DFT results

Crystal; Space group; System; observed; Method; Remark; Result
Li3Y2ScSe6; C2/m; -; -; r2SCAN meta-GGA; -; "number of 4d electrons per yttrium atom in filled states 1.8; number of 3d electrons per scandium atom in filled states 1.6; number of 4p electrons per selenium atom in filled states 4.9; centroid of the occupied Se 4p PDOS (E_VBM = 0) -1.94 eV"
amorphous Ge30Se36Te34; -; -; -; r²SCAN with HSE06's shift; "a learned potential made the glass; this method failed a lab check: Tauc gap, between like materials"; theoretical E_Tauc 0.989 eV
ScAuSi; P-6m2; -; -; r2SCAN meta-GGA; -; "percent a-axis strain at 1% volumetric strain 0.24; Δc/c0 in percent at a ΔV/V0 of 1% 0.52"
Sr7Bi3O2; I4/mmm; -; -; r2SCAN meta-GGA; -; "min. plasma freq. over all directions 1.21 eV; ħω_p (largest principal component) 2.22 eV; plasma frequency along the a axis 2.22 eV; plasma energy along the b direction 2.22 eV; plasma energy along the c direction 1.21 eV; root-mean-square band velocity at EF 3.55 10⁵ m/s"
YAlCO(11-20); P6_3mc; 8.6 Å thin film; -; HSE06 hybrid DFT; -; theoretical minimum direct band gap 2.048 eV
BiCu2O2(AsO4); Pnma; -; -; r2SCAN meta-GGA; -; "K/μ 2.22; longitudinal sound velocity 4.33 km s⁻¹; transverse wave speed cT 2.29 km s⁻¹; average elastic wave velocity vm 2.56 km s⁻¹; ΘD 330 K; κ_min 0.92 W/m·K"
Ba2NiIrZn6; R-3m; -; -; r2SCAN meta-GGA; -; average volume per atom 21.5 Å^3/atom
tarapacaite (K2CrO4); -; -; refractive index 1.74 (rhombic, at 589 nm); r²SCAN shifted to the HSE06 gap; -; "RI (long-wavelength limit) 1.83; ε∞ 3.35; n at 589 nm 1.89; Δn (long-wavelength limit) 0.020; Δn at 589 nm 0.022; Abbe value 21"
Ga2TeSe; C2/m; -; GaTe0.5Se0.5 (alloy, monoclinic, C2/m): band gap 1.8 eV (nanostructure, photoluminescence); HSE12; -; theoretical bandgap energy 1.53 eV
Na14Cd2O9; P-3; In on Cd's site; -; r²SCAN with HSE06 band edges; -; "ε(0/+) − Ev 2.79 eV; Ec − ε(0/+) 0.09 eV"
TiOS; P2_1/m; -; -; r²SCAN+rVV10; -; "overall nucleus-to-nucleus thickness of the 2D sheet 2.96 Å; monolayer strain on release from the crystal 0.0 %; layer-to-layer distance in the crystal 5.59 Å; minimum interlayer atom–atom distance 3.29 Å"
C28H26FeN4O18; P-1; -; -; r²SCAN+rVV10; -; "number of 2p electrons per nitrogen atom in filled states 3.0; N 2p-band center vs. EF (occupied states) -7.78 eV; number of 1s electrons per hydrogen atom in filled states 0.5; H 1s-band center vs. EF (occupied states) -8.23 eV; number of 3d electrons per iron atom in filled states 6.1; Fe 3d-band center vs. EF (occupied states) -4.64 eV"
Hg2Zn2TeS3; Cm; -; -; SevenNet-0 (machine-learned potential); -; wavenumber of the lowest-lying optical phonon at the Brillouin zone centre (negative if imaginary) 27.67 cm⁻¹
rocksalt CaS; Fm-3m; -; formation enthalpy -482 kJ/mol (cubic); optB86b-vdW; -; formation enthalpy -2.32 eV per atom
TlGa3Cl8; C2/m; -; -; HSE06 hybrid DFT; -; "theoretical Eg (direct) 4.85 eV; theoretical band gap with SOC 4.67 eV; theoretical SOC-corrected minimum direct gap 4.72 eV"
SrYON; Pbcm; -; -; r²SCAN with spin–orbit coupling; -; "spin-splitting energy ΔE (VB) 0.00 meV; valence-band spin-splitting strength αv 0.00 eV Å; CB spin splitting 0.00 meV; conduction band spin splitting parameter αc 0.00 eV Å"
ordered Ga0.5Al0.5N; P3m1; -; -; derived from r²SCAN and from AFQMC on cohesion (with the RPA's size correction); -; volume-normalised AFQMC cohesive energy 0.4778 eV/Å³
BaSr2GaO4F; I4/mcm; vacant gallium site; -; HSE06 hybrid DFT; further charges may be stable; "ε(2+/3+) − Ev 0.70 eV; Ec − ε(2+/3+) 5.03 eV; ε(+/2+) − Ev 1.21 eV; Ec − ε(+/2+) 4.53 eV"
FeBe4Al; F-43m; -; -; r2SCAN meta-GGA; -; "400–700 nm absorption cross section per volume of a sphere in water in the small-particle limit 11 μm²/μm³; 700–1350 nm absorption cross section per volume of a sphere in water in the small-particle limit 4.1 μm²/μm³"
PtGa2O5; C2/c; -; -; HSE06 hybrid DFT; -; formation enthalpy -1.39 eV per atom
Rb3Ag2CdCl9; P-3m1; -; -; r²SCAN+rVV10; -; "Ag-4d N(EF) per eV per Ag atom 0.56; Cd-4d N(EF) per eV per Cd atom 0.023; Cl-3p N(EF) per eV per Cl atom 0.22"
LaYAu2Ge2; P3m1; -; -; HSE06 hybrid DFT; -; theoretical bandgap energy 0.00 eV
2H-AlP; -; -; AlP (F-43m): zone-centre LO phonon 61.9 meV, or 499 cm⁻¹; r2SCAN meta-GGA; -; "frequency of the most intense IR-active phonon 438 cm⁻¹; highest infrared intensity among the vibrational modes 652 km/mol; total infrared absorption intensity 1025 km/mol; largest ωLO among the polar modes 498 cm⁻¹"
K2ZnBr4; P21; -; -; r²SCAN+rVV10; -; elastic constant C46 -0.8 GPa